First-principles data

1. Lu1 Te2 Tl1 in R-3m, rhombohedral: PBE ρ 7.69 g cm⁻³, decomposition energy (negative if stable) -53 meV atom⁻¹, cohesive energy 3.74 eV atom⁻¹ [observed: density = 7.73 g/cm³ (α-NaFeO2 type, X-ray density)]
2. Au (gold), at 4 GPa: EAM (force field) volume 16.6 Å³/atom [observed: Au (Fm-3m) at ambient pressure: volume = 16.88 Å³/atom (293 K, diffraction)]